First-principles data

| Compound | Space group | Method | Result | experimental value |
|---|---|---|---|---|
| CdPb2O2Cl2 | C2/m | r2SCAN+rVV10 | phonon free energy at 50 K 33 meV/atom; phonon free energy at 100 K 28 meV/atom; phonon free energy at 200 K 5 meV/atom; phonon free energy at 298 K -28 meV/atom; phonon free energy at 600 K -171 meV/atom; phonon free energy at 1000 K -419 meV/atom | - |
| C9H12N2O3S | P-1 | r2SCAN+rVV10 | 2p orbital population per N atom (occupied states) 3.4; centroid of the occupied N 2p PDOS (E_VBM = 0) -4.36 eV; 3p orbital population per S atom (occupied states) 2.7; centroid of the occupied S 3p PDOS (E_VBM = 0) -4.82 eV | - |
| Ti2Rb5F12 | P1 | r2SCAN+U | Curie–Weiss temperature -0.23 K | - |
| CrPdO2 | R-3m | PBEsol | electron-phonon resistivity at 300 K 6.9 μΩ cm | resistivity = 9 μΩ cm (delafossite, in the basal plane, 295 K, electrical transport) |